Computed values

Holes in RbNdSe2 (R-3m) was studied in r2SCAN + SOC, where its Seebeck coefficient at 600 K (doping 1e+18 per cm³) equals 574 μV/K, its Seebeck coefficient at 600 K (doping 1e+19 per cm³) equals 378 μV/K, its Seebeck coefficient at 600 K (doping 1e+20 per cm³) equals 199 μV/K and its Seebeck coefficient at 600 K (doping 1e+21 per cm³) equals 85 μV/K.

CrZrSbO6 (P42nm) was studied in HSE06, where its theoretical band gap equals 4.3 eV.

CaSnO$_3$ (No. 148) was studied in HSE06, where its net moment equals 0.0 μB per atom.

Within LDA, ZnSnSb$_2$ (No. 122) is found to have an energy of formation of 0.0 eV per atom.

the junction between GaAs and In$_{0.3125}$Al$_{0.6875}$As$_{0.0625}$P$_{0.9375}$, pseudomorphic on GaAs(110) was studied in HSE06 + SOC, where its electron barrier from the first layer into the second equals 0.064 eV, its hole barrier from the first layer into the second equals 0.782 eV, its theoretical first layer's gap equals 1.304 eV and its theoretical second layer's gap equals 2.150 eV.

Within DD-RSH-CAM, a S vacancy defect (v$_{S}$) in Sr$_3$TeS$_2$ (No. 71) (remark: further charges may be stable) is found to have a transition level above valence band (+2/+1) of 1.52 eV, a transition level below conduction band (+2/+1) of 1.75 eV, a transition level above valence band (+1/0) of 2.61 eV and a transition level below conduction band (+1/0) of 0.66 eV.

K$_3$CePu$_3$Se$_8$ (No. 166) was studied in r2SCAN+rVV10, where its mean Bader charge (K) equals 0.81 e, its mean Bader charge (Ce) equals 1.84 e, its mean Bader charge (Pu) equals 1.78 e and its mean Bader charge (Se) equals -1.20 e.

Within r2SCAN+rVV10, La$_6$Ge$_3$I$_5$ (No. 12) is found to have a volume of 36 Å³ per atom. Experiment gives it a volume of 35.78 Å³/atom (diffraction).

Within r2SCAN+rVV10, non-crystalline Sb$_{32}$Se$_{68}$ is found to have a density of 5.09 g/cm³.

The vacancy-Au pair (v$_{Si}$–Au$_{Si}$) in Si-I was studied in HSE06 (remark: shallow levels aren't counted), where its only stable charge equals -1 e.

Within r2SCAN+rVV10, KRe$_4$O$_8$F$_{13}$ (No. 5) is found to have an energy above hull of 2 meV/atom, a cohesive energy of 4.85 eV/atom, a density of 5.44 g/cm³ and a formation energy with spin-orbit coupling of -2.255 eV/atom.

VMnNiIr (No. 47) was studied in r²SCAN, where its bulk modulus equals 197 GPa.

HfSi$_2$P$_4$ (No. 160) was studied in r²SCAN, where its theoretical least direct gap equals 0.54 eV.

Within r2SCAN+U, Ra$_2$ScWO$_6$ (No. 166) is found to have a nearest neighbours (W–O) of 2.00 Å, a nearest neighbours (Sc–O) of 2.15 Å and a nearest neighbours (Ra–O) of 2.91 Å.

Within r2SCAN with HSE06 band edges, Mo$_3$Si deposited on Si(111) (remark: this method failed its lab check) is found to have an electron barrier of 0.62 eV and a hole barrier of 0.49 eV.

MoCu$_5$ (No. 65) was studied in PET-OMat-S (machine-learned potential), where its energy of formation equals 0.3 eV per atom.

Within HSE06, B on Mg's site next to a vacancy of O in MgO (Fm-3m) (remark: B_Mg–v_O can rearrange into a lower defect; shallow levels aren't counted) is found to have a highest stable charge of 3 e and a lowest stable charge of -1 e.

Within r2SCAN+rVV10, MoOCl$_3$ (No. 14) is found to have a theoretical widest gap near the Fermi level of 1.449 eV and a theoretical gap between filled and empty levels of 1.449 eV.

Within r²SCAN, Zr$_2$AuZn (No. 38) is found to have a nearest neighbours (Au–Zn) of 2.65 Å and a nearest neighbours (Zr–Zn) of 2.83 Å.

Within dielectric-dependent PBE0, the GaN/a-Ti$_{0.8}$Ca$_{0.2}$O$_{1.8}$ interface (remark: a learned potential made the glass) is found to have a theoretical insulator gap of 4.923 eV.

Within SevenNet-l3i5 (machine-learned potential), MgGdPtGe$_2$ (No. 119) (remark: without LO-TO splitting) is found to have a top optical phonon of 265 cm⁻¹.

Within r²SCAN, Ca$_2$AuGa$_3$ (No. 69) is found to have a reflectance (450 nm) of 45 %, a reflectance (550 nm) of 65 %, a reflectance (633 nm) of 65 % and a reflectance (650 nm) of 65 %.

Within r²SCAN, the Pd$_3$B(100) surface (No. 62) (Pd-terminated, with B beneath) is found to have a work function of 4.9 eV.

AmIBr (Pnma) was studied in r2SCAN+rVV10, where its theoretical least direct gap equals 0.95 eV and its theoretical band gap with spin-orbit coupling equals 0.39 eV.

Within r2SCAN+rVV10, C$_5$HF$_4$N (No. 62) is found to have a quadrupole coupling size (N) of 4.07 MHz and a highest NQR line (N) of 3.11 MHz.

Rb$_4$Tb$_3$BiS$_8$ (No. 166) was studied in r2SCAN+rVV10, where its nearest neighbours (Tb–S) equals 2.77 Å, its nearest neighbours (Bi–S) equals 2.83 Å and its nearest neighbours (Rb–S) equals 3.27 Å.

Within r²SCAN, Ir3Ge7 (Im-3m) is found to have a mean linear thermal expansion at 300 K of 9.4 ppm/K, a mean linear thermal expansion from 300 to 1000 K of 10.0 ppm/K, a fully quasi harmonic thermal expansion at 300 K of 9.9 ppm/K, an electrons part of thermal expansion of 0.2 ppm/K, a mean Gruneisen parameter at 300 K of 1.89 and a thermal pressure at 300 K of 4.5 MPa/K.

Ca2RuZn3 (R-3m) was studied in r²SCAN, where its resistivity times mean free path, ρλ (along c) equals 17.36 10⁻¹⁶ Ω m².

Pm-3m YB6(111) on C2/c CaGa4O7(110) was studied in r2SCAN+rVV10 with HSE06 band edges (remark: this method failed a lab check: a barrier's change between two metals on one substrate), where its electron barrier equals 0.489 eV and its hole barrier equals 4.00 eV.

TaIrCuGa (No. 216) was studied in r²SCAN, where its net moment equals 0.0 μB per atom.

Within r²SCAN, dolomite-type BaTi(BO$_3$)$_2$ is found to have a distance to the next valence band of 0.23 eV.

Within r²SCAN, CuMnCr$_4$S$_8$ (No. 216) is found to have a site moments (Cu) of -0.18 μB, a site moments (Mn) of 4.00 μB and a site moments (Cr) of 2.80 μB.